First-principles data

Task: estimate the r2SCAN result for tetragonal HNaPd (I4/mmm, No. 139).
Answer: cell volume per atom 14.6 Å³/atom

Q: What does PET-OMAD-S (machine-learned potential) give for cubic Ni4Sn4TiZr3 (P-43m, No. 215)?
A: The cell volume per atom is 18.2 Å³/atom.

Task: estimate the r2SCAN result for monoclinic KNiO4Sb (Cm, No. 8).
Answer: cell volume per atom 14.4 Å³/atom

Q: What does vdW-DF3-opt2 give for rhombohedral F6IK (R-3m, No. 166)?
A: The cell volume per atom is 16.2 Å³/atom.

Task: estimate the GFN1-xTB (tight binding) result for zinc-blende GaAs (F-43m) (at 2 GPa).
Answer: cell volume per atom 23.3 Å³/atom
Experimentally, GaAs (F-43m) at ambient pressure has a volume of 22.59 Å³/atom (diffraction).

Task: estimate the r2SCAN result for trigonal Mn2O3Zn (P3m1, No. 156).
Answer: cell volume per atom 12.5 Å³/atom

Task: estimate the SCAN result for zincblende AsIn (under 3 GPa).
Answer: cell volume per atom 26.9 Å³/atom
As measured, AsIn (F-43m) at ambient pressure has a volume of 27.79 Å³/atom (diffraction).

Task: estimate the r2SCAN result for monoclinic MgMnSb2Sr (C2, No. 5).
Answer: cell volume per atom 29.4 Å³/atom

Task: estimate the r2SCAN result for rock-salt SrTe (Fm-3m).
Answer: cell volume per atom 37.7 Å³/atom

Task: estimate the PBEsol result for diamond (C) (uniaxial strain ε = +1.6% along [001]).
Answer: cell volume per atom 5.7 Å³/atom
Experiment gives unstrained C (Fd-3m) a volume of 5.67 Å³/atom (293 K, diffraction).

Q: What does PBE give for 1T-PdTe2?
A: The cell volume per atom is 25.3 Å³/atom.
Measurements on it find a volume of 23.90 Å³/atom (113 K, diffraction).

Task: estimate the r2SCAN+rVV10 result for orthorhombic Au3Sr2Zn (Pmm2, No. 25).
Answer: cell volume per atom 24.7 Å³/atom